Calculated properties

Task: estimate the DFT (r2SCAN) result for A15 Ta$_{3}$Sn.
Answer: highest phonon energy 25 meV

Task: estimate the DFT (r2SCAN) result for LaAg$_{2}$Zn$_{4}$ [I4/mmm].
Answer: absorption of a small sphere in water (400 to 700 nm) 13 μm²/μm³ and absorption of a small sphere in water (700 to 1350 nm) 4.1 μm²/μm³

Task: estimate the r2SCAN+rVV10 result for Sc$_{3}$SbSe$_{2}$ [C2/c].
Answer: net moment 0.00 μB per atom

Task: estimate the r2SCAN+rVV10 result for BaPtP [P21/c].
Answer: interband ε2 (3 eV) 8.8 and interband ε2 (5 eV) 6.7

Q: What does DFT (r2SCAN) give for a Ba$_{2}$BiIrO$_{6}$(111) slab [P-1] (terminated by a half layer of Bi over Ba)?
A: The theoretical gap at face is 0.12 eV.

Q: What does DFT (r2SCAN) give for a magnesium scandium sulfide thiospinel(110) slab (terminated by a half layer of S over a half layer of Sc, a half layer of S and MgScS$_{2}$)?
A: The filled surface states above valence top is 0.34 eV and the tensile surface stress averaged over directions is -0.2 N/m.

Task: estimate the DFT (r2SCAN) result for interstitial He in Ni3P [I-4] (remark: in a cell of 32 atoms).
Answer: binding energy of one added He atom -3.91 eV and volume that one added He atom takes up 7.1 Å³

Task: estimate the DFT (r2SCAN) result for YPt$_{2}$O$_{6}$ [P-31m].
Answer: states at the Fermi level 0.57 per eV per atom

Task: estimate the r2SCAN+rVV10 result for Rb$_{3}$YNp$_{2}$S$_{6}$ [C2/m].
Answer: energy above hull 0.0 meV/atom, cohesive energy 4.94 eV/atom, density 4.99 g/cm³ and formation energy with spin-orbit coupling -1.948 eV/atom

Q: What does DFT (r2SCAN) give for BaRh$_{2}$P$_{4}$ [I4/mmm]?
A: The mean Bader charge (Ba) is 1.36 e, the mean Bader charge (Rh) is -0.26 e and the mean Bader charge (P) is -0.21 e.

Q: What does DFT (r2SCAN) give for FrLiAmO$_{3}$ [Cmcm]?
A: The energy of formation is -2.38 eV per atom.

Task: estimate the DFT (r2SCAN) result for InAl$_{3}$(BO$_{3}$)$_{4}$ [R32] (temperature: 300 K).
Answer: median free path (heat carriers) 29 nm, median speed (heat carriers) 4.2 km/s and median lifetime (heat carriers) 7.3 ps

Q: What does hybrid DFT (HSE06) give for an interstitial H atom adjacent to a Zn substitutional on Cu in cuprite cuprous oxide?
A: The net spin moment (charge +2) is 0 μB, the net spin moment (charge +1) is 1 μB, the net spin moment (charge 0) is 0 μB and the net spin moment (charge -1) is 1 μB.

Q: What does DFT (r2SCAN) give for Eu$_{2}$Zn$_{2}$P$_{3}$ [C2/m]?
A: The interband ε2 (0.5 eV) is 17, the interband ε2 (0.75 eV) is 12, the interband ε2 (1 eV) is 8.2, the interband ε2 (1.25 eV) is 5.3, the interband ε2 (1.5 eV) is 4.8 and the interband ε2 (2 eV) is 5.1.

Q: What does DFT (r2SCAN) give for a Sn substitutional on In in Ca$_{8}$PtIn$_{2}$ [P-1] (1 out of 6)?
A: The density of states within about 0.4 eV of the Fermi level is 0.640 states/eV per atom.

Task: estimate the DFT (r2SCAN) result for Pd$_{17}$In$_{4}$Se$_{4}$ [I4/m].
Answer: electrons per atom (filled shells, Pd 4d) 9.3, band centre from the Fermi level (filled shells, Pd 4d) -2.76 eV, electrons per atom (filled shells, In 5s) 1.1, band centre from the Fermi level (filled shells, In 5s) -6.10 eV, electrons per atom (filled shells, In 5p) 1.9 and band centre from the Fermi level (filled shells, In 5p) -3.72 eV

Task: estimate the M06-2X result for InGaTeS [R3m] (Cm-ordered, unlike-pair fraction 100%).
Answer: theoretical band gap 3.63 eV

Q: What does DFT (r2SCAN) give for K2Na2Nd4Nb2O13 [C2/c]?
A: The bulk over shear modulus is 1.99, the longitudinal sound speed is 5.39 km/s, the transverse sound speed is 2.96 km/s, the mean sound speed is 3.29 km/s, the Debye temperature is 394 K and the minimum lattice thermal conductivity is 1.0 W/(m K).

Q: What does DFT (r2SCAN) give for GdScSi [I4/mmm]?
A: The electrons per atom (filled shells, Si 3p) is 3.3 and the band centre from the Fermi level (filled shells, Si 3p) is -2.09 eV.

Task: estimate the hybrid DFT (HSE06) result for the (11-20) surface of Zn2InSbO6 [R3] (ending in 2 O over O, from the bulk band edges).
Answer: surface electron affinity 5.41 eV

Task: estimate the DFT (r2SCAN) result for a La$_{5}$Si$_{3}$N$_{9}$(110) slab [Cmce] (terminated by a half layer of La$_{4}$N$_{4}$ over La).
Answer: theoretical gap at face 1.46 eV

Task: estimate the r2SCAN+rVV10 result for SrPrMgRuO$_{6}$ [Pc] (remark: 4f moments left out).
Answer: largest atomic moment 1.55 μB, magnetisation 0.00 T and lead of parallel spins over the best other order -30 meV per magnetic atom

Task: estimate the vdW-DF3-opt2 result for B20 RuGe [P213].
Answer: lattice constant a 4.864 Å
In the lab, it shows a = 4.847 Å (X-ray diffraction).

Task: estimate the r2SCAN+D3(BJ) result for BiInTe$_{3}$ [Cm].
Answer: volume 33.2 Å³ per atom

Task: estimate the PET-OMat-S (machine-learned potential) result for BaBiCuTe$_{2}$Se [Cmc2$_{1}$].
Answer: volume 31.3 Å³ per atom

Task: estimate the r2SCAN+rVV10 with HSE06 band edges result for the P31c Ge$_{3}$N$_{4}$(10-10)/I-42d CuGaSe$_{2}$(101) interface.
Answer: valence offset (film less substrate) -1.26 eV and conduction offset (film less substrate) 1.20 eV

Q: What does DFT (r2SCAN) give for K$_{3}$In(AsO$_{4}$)$_{2}$ [C2/m]?
A: The field gradient Vzz (In) is 3.26 ×10²¹ V/m², the field gradient's asymmetry (In) is 0.48, the quadrupole coupling size (In) is 60.8 MHz, the highest NQR line (In) is 9.94 MHz, the field gradient Vzz (As) is -4.38 ×10²¹ V/m² and the field gradient's asymmetry (As) is 0.55.

Q: What does hybrid DFT (HSE06) give for a neutral Cu-on-Ni antisite defect (6-fold site) in CuCo$_{3}$Ni$_{2}$S$_{8}$ [R3m] (28 atoms/cell)?
A: The density of states within about 0.4 eV of the Fermi level is 0.322 states/eV per atom.

Q: What does r2SCAN+rVV10 give for R32 Ni$_{3}$S$_{2}$(10-11)/R-3m Ca$_{2}$PI(10-14)?
A: The shortest distance across is 2.23 Å and the interface dipole is 1.09 eV.

Task: estimate the r2SCAN+rVV10 result for MgInGaTe$_{4}$ [I-4].
Answer: energy above hull 0.0 meV/atom, cohesive energy 3.09 eV/atom, density 5.12 g/cm³ and formation energy with spin-orbit coupling -0.584 eV/atom

Q: What does EAM (force field) give for TiCuAl$_{4}$ [P3m1]?
A: The bulk modulus is 78 GPa.

Q: What does DFT (r2SCAN) give for Na2AuNpO6 [C2/m]?
A: The electrons per atom (filled shells, O 2p) is 4.6 and the band centre from the valence band top (filled shells, O 2p) is -2.62 eV.